- AlScAg2O4 (space group No. 10), 1 + 1 superlattice: r2SCAN meta-GGA hole eff. mass (directional harmonic avg.) 0.919 m0
- pyrochlore Pt2Lu2O7: DFT (PBEsol) hole eff. mass (directional harmonic avg.) 1.342 m0, median energy of optical transitions 5.405 eV
- Be2Zn3S5 (space group R3m), on the lattice of Be2Zn3Se5: mTASK hole eff. mass (directional harmonic avg.) 0.610 m0
- Zn7Se6Te (space group No. 44): r2SCAN+D3(BJ)-ATM hole eff. mass (directional harmonic avg.) 0.340 m0
- AuCu2VSe4 (space group P-42m): PBEsol+U hole eff. mass (directional harmonic avg.) 0.511 m0
- delafossite LaCuO2 (space group R-3m), +3% biaxial strain in the (11-20) plane: DFT (PBEsol) (remark: doubtful) hole eff. mass (directional harmonic avg.) 2.144 m0
- AgBaPTe4 (space group No. 82): DFT (PBEsol) hole eff. mass (directional harmonic avg.) 0.399 m0
- K2Ba2BiSb (space group P-4m2), 1 + 1 superlattice: TASK (remark: doubtful) hole eff. mass (directional harmonic avg.) 1.464 m0
- ordered In0.2Ga0.6Al0.2As0.4Sb0.6 (space group No. 8): r2SCAN meta-GGA hole eff. mass (directional harmonic avg.) 0.089 m0, highest Γ-point phonon frequency of the simulation cell 326.6 cm^-1, excess enthalpy over a mechanical mixture of Cm Ga4AlAs2Sb3 and Cm In4AlAs2Sb3 13.57 meV per atom
- WIn6O12 (space group No. 148), +3.6% uniaxial strain along [0001], other dimensions held: TPSS hole eff. mass (directional harmonic avg.) 6.988 m0, E_strain 11.44 meV per atom, uniaxial stress (+ tensile, − compressive) 8.311 GPa
- KB2AsO6 (space group No. 148), on the lattice of KB2SbO6: DFT (PBEsol) (remark: doubtful) hole eff. mass (directional harmonic avg.) 3.318 m0
- MgAgGaSe3 (space group Cm): r2SCAN meta-GGA hole eff. mass (directional harmonic avg.) 0.860 m0
- As2GeO5 (space group No. 36): SG4 hole eff. mass (directional harmonic avg.) 1.918 m0
- zirconium trisulfide (space group No. 11): SCAN+rVV10 hole eff. mass (directional harmonic avg.) 0.727 m0; vs observed: hole mass 0.49 m_e (along a, nano-ARPES)
- ordered Cu2Si0.5Ge0.5S3 (space group No. 8): TASK (remark: doubtful: the gap is so narrow that the bands may be inverted) hole eff. mass (directional harmonic avg.) 1.150 m0
- SiO2 (space group P6222), +1.6% uniaxial strain along [0001]: DFT-LDA (remark: doubtful) hole eff. mass (directional harmonic avg.) 2.460 m0
- Pb5SrTe6 (space group No. 162): mBJ hole eff. mass (directional harmonic avg.) 0.276 m0
- Zn2MgAs2 (space group No. 164): TM (remark: doubtful: the cell isn't fully relaxed) hole eff. mass (directional harmonic avg.) 0.214 m0
- Ca3GeN3 (space group R-3): HLE17 hole eff. mass (directional harmonic avg.) 1.326 m0
- Ge4SSeTe2 (space group R3m), R3m order with 30% unlike pairs: DFT (PBEsol) hole eff. mass (directional harmonic avg.) 0.600 m0, relative energy taking the R3m atomic ordering with 20% unlike-species pairs as zero -0.663 meV per atom
- ZnHg2Sn2Se5 (space group No. 119): DFT (PBEsol) (remark: doubtful: the gap is so narrow that the bands may be inverted) hole eff. mass (directional harmonic avg.) 1.474 m0
- CaRbCsCl4 (space group No. 107): DFT-LDA hole eff. mass (directional harmonic avg.) 2.540 m0
- ordered CsSr0.5Ca0.5Br3 (space group No. 225): r2SCAN meta-GGA (remark: doubtful) hole eff. mass (directional harmonic avg.) 1.552 m0
- C6H18Cr2N12 (space group No. 148): r2SCAN meta-GGA (remark: doubtful) hole eff. mass (directional harmonic avg.) 6.653 m0
- SrBaSbI (space group No. 160): DFT (PBEsol) hole eff. mass (directional harmonic avg.) 0.561 m0
- GaAlTe3 (space group No. 44), 1 + 1 superlattice: DFT (PBEsol) hole eff. mass (directional harmonic avg.) 0.295 m0, median energy of optical transitions 4.177 eV
- ScCuP2Se6 (space group P-31c): rev-vdW-DF2 hole eff. mass (directional harmonic avg.) 1.027 m0
- ZnCu2SiO4 (space group No. 12): r2SCAN+D3(BJ) (remark: doubtful) hole eff. mass (directional harmonic avg.) 2.125 m0
- ZnLiCsO2 (space group No. 156): PBEsol+D3 hole eff. mass (directional harmonic avg.) 1.657 m0
- BeBaSbH (space group No. 156): LAK hole eff. mass (directional harmonic avg.) 0.402 m0
- SnTl2Se2O8 (space group R-3m): TM hole eff. mass (directional harmonic avg.) 2.771 m0
- ordered Hf0.25Zr0.75O2 (space group No. 21): SCAN+rVV10 (remark: doubtful) hole eff. mass (directional harmonic avg.) 1.886 m0